At the r2SCAN meta-GGA level, Cu2SiSeS2 (Imm2) shows a formation energy per atom of -0.5 eV atom⁻¹.

According to optB88-vdW, HfZrTiS6 (P312) (on the lattice of HfZrTiSe6) has a wavenumber of the lowest-lying optical phonon at the Brillouin zone centre (negative if imaginary) of -48.11 1/cm.

According to r2SCAN meta-GGA, double perovskite Sr2YSbO6 has an rms displacement of Sr along the a axis at 298 K of 0.084 Å, a b-axis RMS displacement of Sr at 298 K of 0.088 Å, a Sr c-axis RMS displacement at 298 K of 0.085 Å, an rms displacement of Y along the a axis at 298 K of 0.061 Å, a b-axis RMS displacement of Y at 298 K of 0.061 Å and an Y c-axis RMS displacement at 298 K of 0.061 Å.

According to r2SCAN meta-GGA, La5N4F (Immm) has a colour parameter L* of 41, an a* value of -7, a b* coordinate in CIELAB colour space of -17 and a chroma in the CIE L*a*b* colour space of 18.

At the PBEsol+DMFT level, a (110)-oriented CoPt5Ni4 surface (P4/mmm) (3.8 Å film) shows a highest long-lived on-site d-electron moment in the paramagnetic (PM) phase of 1.821 μ_B and a maximum short-time (τ = 0) d-shell moment of 1.989 μ_B.

According to r2SCAN+rVV10 shifted to the HSE06 gap, RbCdCl3 (Pnma) has a RI (long-wavelength limit) of 1.75, an optical permittivity ε_opt of 3.07, a refractive index n (λ = 589 nm) of 1.78, a birefringence Δn at long wavelengths of 0.018, a refractive-index anisotropy at 589 nm of 0.019 and a reciprocal dispersive power of 41. Measurements on it find a refractive index of 1.696 (powder, at 589 nm, middle principal value, grain immersion in white light).

According to r2SCAN meta-GGA, HfPd5Zn4 (P4/mmm) has a spectral width of the hyperbolic regime of 0.00 eV and a mean interband ε″ (800–2500 nm) of 35.

At the HSE06 hybrid DFT level, Ti6CuP2 (P-62m) shows an average volume per atom of 15 Å³/atom.

According to r2SCAN+rVV10, C14H20MnN2O10 (P-1) has a B0 of 21 GPa.

At the r2SCAN meta-GGA level, Ba2PdAu3Al4 (P-4m2) shows a colour parameter L* of 84, an a* value of -1, a b* coordinate in CIELAB colour space of 5 and a chroma in the CIE L*a*b* colour space of 5.

At the r2SCAN+rVV10 level, PrN(100) on a LiCl(100) substrate shows an ideal work of separation of 0.817 J/m^2, a shortest film–substrate distance of 2.57 Å and an interfacial dipole energy of -1.29 eV.

According to BEEF-vdW, FeCoPd4Ni10 (C2/m) (+1% uniaxial strain along [010], other dimensions held) has a DOS near EF (about ±0.4 eV) of 1.237 states/eV per atom, a spin polarization P close to the Fermi level of -58.32 % and a largest atomic spin magnetic moment of 2.761 μ_B.

At the r2SCAN+rVV10 level, Ti2C(111) on a W2C(010) substrate shows an ideal work of separation of 5.25 J/m^2 and a shortest film–substrate distance of 2.13 Å.

At the r2SCAN meta-GGA level, Nb4AuC2Sb (P-6m2) shows an elastic stiffness C11 of 291 GPa, an elastic stiffness C12 of 87.2 GPa, an elastic stiffness C13 of 161 GPa, an elastic stiffness C33 of 306 GPa and an elastic stiffness C44 of 91.6 GPa.

According to HSE06 hybrid DFT, holes in Dy2O2Te (I4/mmm) has an absolute Seebeck coefficient S(T = 600 K) at doping level N = 1e+18 cm⁻³ of 680 μV/K, an absolute Seebeck coefficient S(T = 600 K) at doping level N = 1e+19 cm⁻³ of 482 μV/K, an absolute Seebeck coefficient S(T = 600 K) at doping level N = 1e+20 cm⁻³ of 284 μV/K and an absolute Seebeck coefficient S(T = 600 K) at doping level N = 1e+21 cm⁻³ of 99 μV/K.

At the AM05 level, RbKNaTaSe4 (I-4) shows a formation energy per atom of -1.1 eV atom⁻¹.

At the r2SCAN meta-GGA level, Cs2KAsO4 (P2_1/m) shows an E above hull of 0.0 meV per atom, an E_coh of 3.93 eV atom⁻¹ and a density of 4.25 g/cc.

At the r2SCAN + spin-orbit coupling level, electron carriers in Sc2S3 (C2/c) shows a (S²σ/τ)_max at room temperature of 14 ×10¹⁰ W/(m K² s), a (S²σ/τ)_max at T = 600 K of 33 ×10¹⁰ W/(m K² s) and a (S²σ/τ)_max at T = 900 K of 52 ×10¹⁰ W/(m K² s).

According to r2SCAN meta-GGA, La3AuO6 (P2/m) (at 600 K) has a volumetric heat capacity at constant volume of 2.54 MJ/(m³ K).

At the r2SCAN meta-GGA level, HfZrCoNi (Amm2) (-1% biaxial strain in the (001) plane) shows a wavenumber of the lowest-lying optical phonon at the Brillouin zone centre (negative if imaginary) of 104.9 1/cm.

According to r2SCAN meta-GGA, amorphous SiO2-MgO (molar ratio 79:21) (remark: a learned potential made the glass) has an energy of formation of -2.892 eV atom⁻¹.

At the r2SCAN meta-GGA level, CaNi5N4 (R-3m) shows an average volume per atom of 11 Å³/atom.

At the r2SCAN meta-GGA level, V_S^{0} in eldfellite (NaFeS2O8) (36-atom cell) (remark: not the ground state; doubtful) shows a total spin moment per cell of 15 μ_B.

At the r2SCAN+rVV10 level, amorphous S67Si33 (remark: a learned potential made the glass) shows a harmonic heat capacity at 100 K of 0.330 J g⁻¹ K⁻¹, a harmonic heat capacity at 150 K of 0.454 J g⁻¹ K⁻¹, a harmonic heat capacity at 200 K of 0.547 J g⁻¹ K⁻¹, a harmonic heat capacity at 250 K of 0.614 J g⁻¹ K⁻¹, a harmonic heat capacity at room temperature of 0.660 J g⁻¹ K⁻¹ and a harmonic heat capacity at 400 K of 0.717 J g⁻¹ K⁻¹.